Simulation summary

Mg2SiSe4 [Pnma] by r2SCAN → formation energy -1.08 eV/atom
KNbO3 [R-3] by MACE-MPA-0 (machine-learned potential) → formation energy -2.60 eV/atom [observed: KNbO3 (orthorhombic perovskite, Amm2): formation enthalpy -1336 kJ/mol (powder, 298 K, oxide melt solution calorimetry with thermochemical cycle)]